Simulation summary

compound  symmetry  system  functional  remark  result  measured
Mg2ZnTe3  Cc  F on Te's site, site 4a at 0.38 0.08 0.14  hybrid DFT (HSE06)  -  E(+/-) - E_VBM 1.95 eV; E_CBM - E(+/-) 0.98 eV  -
RbPuTe₂  R-3m  -  r²SCAN+rVV10 shifted to the HSE06 gap  -  zero-frequency electronic refractive index 2.39; high-frequency relative permittivity 5.72; index of refraction at 589 nm 2.75; zero-frequency electronic birefringence Δn(0) 0.260; Δn(589 nm) 0.588; energy at which direct absorption first reaches 1 per micrometre 2.13 eV  -
MgTe₆O₁₃  R-3  -  hybrid DFT (HSE06)  -  theoretical electronic band gap 4.26 eV  -
cesium manganese tribromide  P6₃/mmc  -  LDA+U  not the ground state  volume 29.9 Å³/atom  volume = 32.76 Å³/atom (diffraction)
TiCrP  P-62m  -  DFT (r2SCAN)  -  direction-averaged coefficient of linear thermal expansion (CLTE) at 300 K 10.9 ×10⁻⁶ K⁻¹; mean linear CTE at 300 K (full QHA) 11.9 ×10⁻⁶ K⁻¹; electronic contribution to the thermal expansion coefficient 0.1 ×10⁻⁶ K⁻¹; mode-averaged Grüneisen parameter ⟨γ⟩ at T = 300 K 2.23; thermal pressure coefficient at 300 K 6.3 MPa/K; zero-point volume expansion 0.72 % of volume  -
SrRh2As2  I4/mmm  -  DFT (r2SCAN)  -  shear modulus G 31.7 GPa; Young's modulus of elasticity 84.5 GPa; Poisson's ratio (μ) 0.33; ρ 7.39 g/cm3; inverse volume compressibility 81.9 GPa; A_U 1.4  -
YTiP  P4/nmm  -  DFT (r2SCAN)  -  net magnetic moment μ 0.18 μ_B/atom  -
AgScUSe4  Imma  -  r²SCAN+rVV10  -  largest local spin moment inside an integration sphere 2.01 μ_B  -